HSE06 hybrid DFT gives RuRh [Pmma] a calculated electronic band gap of 0.00 eV.
Experiment gives ZnS (zincblende, F-43m) at ambient pressure a band gap of 3.8 eV (direct). HSE06 hybrid DFT predicts that hexagonal ZnS [P6₃mc] (at 5 GPa) has a calculated electronic band gap of 3.61 eV.
HSE06 hybrid DFT gives rhombohedral InNiSc₂O₆ [R3] a calculated electronic band gap of 0.00 eV.
HSE06 hybrid DFT predicts that monoclinic GaAl₂MoSc₂ [C2/m] (+5.4% shear strain between [010] and [100]) has a calculated electronic band gap of 0.00 eV.
DFT-LDA predicts that tetragonal Fe₂CoMn [P4/mmm] (1 + 1 superlattice) has a calculated electronic band gap of 0.00 eV.
r2SCAN meta-GGA gives La2Mn2CGe2 [C2/m] a calculated electronic band gap of 0.00 eV.
r2SCAN meta-GGA gives monoclinic TlPO₃ [P2₁/c] a calculated electronic band gap of 4.29 eV.
HSE06 hybrid DFT predicts that orthorhombic Pb₄Sr₅ [Pnma] has a calculated electronic band gap of 0.00 eV.
r2SCAN meta-GGA gives orthorhombic Bi₃Sc₅ [Pnma] a calculated electronic band gap of 0.00 eV.
r2SCAN meta-GGA predicts that tetragonal VMg₄O₅ [I4/mmm] has a calculated electronic band gap of 1.36 eV.
HSE06 hybrid DFT predicts that monoclinic Co₇Ba₆F₂₆ [Cm] has a calculated electronic band gap of 4.76 eV.
DFT-LDA gives tetragonal CdSn₄Se₅ [I4/m] a calculated electronic band gap of 0.00 eV.
HSE12+SOC gives orthorhombic MgBa₃Ge₂ [Ibam] a calculated electronic band gap of 0.66 eV.
HSE06 hybrid DFT gives orthorhombic RaSbO₂At [Cmcm] a calculated electronic band gap of 3.29 eV.
HSE06 hybrid DFT predicts that monoclinic Cm₄TiO₄Se₄ [C2/m] has a calculated electronic band gap of 1.24 eV.
r2SCAN meta-GGA gives orthorhombic KSCN a calculated electronic band gap of 4.51 eV.
HSE06 hybrid DFT predicts that SrCaMn2O6 [P21/m] has a calculated electronic band gap of 2.18 eV.
In experiments on unstrained HgS (red HgS, P3121), the band gap is 2.1 eV. DD-r2SCANH gives cinnabar (HgS) [P3₂21] (+1.5% uniaxial strain along [0001], other dimensions held) a calculated electronic band gap of 2.42 eV.
r2SCAN+rVV10 predicts that monoclinic ordered NBr₀.₅Cl₀.₅ [C2/c] has a calculated electronic band gap of 2.27 eV.
HSE06 hybrid DFT gives triclinic Bi₂Ba₄O₉ [P-1] a calculated electronic band gap of 2.23 eV.
In experiments on GeS (Pnma), the band gap is 1.65 eV (orthorhombic, direct). r2SCAN meta-GGA gives orthorhombic GeS [Pnma] a calculated electronic band gap of 1.36 eV.
r2SCAN meta-GGA predicts that SrZrO3 [Pnma] has a calculated electronic band gap of 4.29 eV.
HSE06 hybrid DFT gives trigonal RhKIO₆ [P312] a calculated electronic band gap of 1.83 eV.
HSE06 hybrid DFT predicts that monoclinic Sn₂La₆GeTe₃ [C2/m] has a calculated electronic band gap of 0.00 eV.
In experiments on TiBaSe3 (P31c), the band gap is 0.2 eV (lowest absorption edge in polarised infrared transmission). HSE06 hybrid DFT gives trigonal TiBaSe₃ [P3m1] a calculated electronic band gap of 1.23 eV.
BLYP predicts that CoAuCuBi3 [P-3m1] has a calculated electronic band gap of 0.00 eV.
r2SCAN+D3(BJ) predicts that RbCaSbI6 [P312] has a calculated electronic band gap of 2.88 eV.
PBEsol+D3(BJ) predicts that CF₄ phase II (at 2 GPa) has a calculated electronic band gap of 11.07 eV.
HSE06 hybrid DFT gives rhombohedral NaF₃ [R-3m] a calculated electronic band gap of 4.23 eV.
OFR2 predicts that tetragonal Pb₂Tl₂KCs [P4mm] has a calculated electronic band gap of 0.00 eV.
HSE06 hybrid DFT predicts that triclinic Fe₂CdTlCl₈ [P1] has a calculated electronic band gap of 1.50 eV.
HSE06 with spin-orbit coupling gives BiScO3 [R3c] a calculated electronic band gap of 3.83 eV.